First-principles data

| Compound | Space group | Method | Average volume per atom [Å³ per atom] | experimental value |
|---|---|---|---|---|
| CaAlSiO4F | C2/c | DFT (r2SCAN) | 10.8 | volume = 10.76 Å³/atom (diffraction) |
| BaSrNi2Sn2 | Cm | DFT-PBEsol | 25.0 | - |